r²SCAN gives Hf4Co4Si7 (I4/mmm) a resistivity times mean free path along worst axis of 44.5 ×10⁻¹⁶ Ω m².
TPSS predicts that RbAsTe2 (R3m) has a volume of 34.5 Å³/atom.
r2SCAN+SOC predicts that holes in LuCuO2 (R-3m) has a Seebeck coefficient at 900 K (doping 1e+18 per cm³) of 876 μV/K, a Seebeck coefficient at 900 K (doping 1e+19 per cm³) of 678 μV/K, a Seebeck coefficient at 900 K (doping 1e+20 per cm³) of 480 μV/K and a Seebeck coefficient at 900 K (doping 1e+21 per cm³) of 281 μV/K.
r²SCAN gives ThTcAsN (P4/nmm) a sizes of spin moments (with spin-orbit coupling, Tc) of 0.78 μB and a net spin moment (with spin-orbit coupling) of 0.83 μB per formula unit.
r2SCAN+rVV10 predicts that PtInGaSe5 (C2/c) (spin-restricted) has an energy of formation of -0.55 eV/atom.
PBEsol+DMFT predicts that the (010) surface of CrPd2Au6 (C2/m) (4.0 Å film) (remark: not the ground state) has a largest lasting moment of a d shell in the paramagnet of 4.691 μB and a largest instantaneous moment of a d shell of 4.726 μB.
r²SCAN predicts that FrK4F5 (C2/m) has a vibrational free energy (50 K) of 26 meV/atom, a vibrational free energy (100 K) of 21 meV/atom, a vibrational free energy (200 K) of -1 meV/atom, a vibrational free energy (298 K) of -34 meV/atom, a vibrational free energy (600 K) of -180 meV/atom and a vibrational free energy (1000 K) of -433 meV/atom.
HSE06 gives the oxygen vacancy (VO) in ZrTiO4 (P2/c) (4g site at (0.24, 0.08, 0.59)) (remark: further charges may be stable) a transition level above valence band (+2/+1) of 3.74 eV, a transition level below conduction band (+2/+1) of 1.01 eV, a transition level above valence band (+1/0) of 4.18 eV and a transition level below conduction band (+1/0) of 0.57 eV.
r²SCAN predicts that K2AmF6 (Immm) has a hole mass (along b) of 43 m_e.
HSE06 predicts that Cd4ZnTe5 (I-4) has a calculated least direct gap of 1.69 eV. In experiments on Cd4ZnTe5 (alloy, F-43m), the band gap is 1.57 eV (300 K, optical transmission cut-on).
r²SCAN gives Pd5Bi2Sb2 (C2/m) a plasma frequency of 4.73 eV, a rms Fermi velocity of 6.29 ×10⁵ m/s, a resistivity times mean free path of 14.7 ×10⁻¹⁶ Ω m², a lowest plasma frequency of 4.32 eV, a highest plasma frequency of 5.08 eV and a resistivity times mean free path along best axis of 13.7 ×10⁻¹⁶ Ω m².
r²SCAN gives TiMnRuSn (I-4m2) an energy above hull of 78 meV/atom, a cohesive energy of 4.73 eV/atom, a density of 8.47 g/cm³ and a formation energy with spin-orbit coupling of -0.365 eV/atom.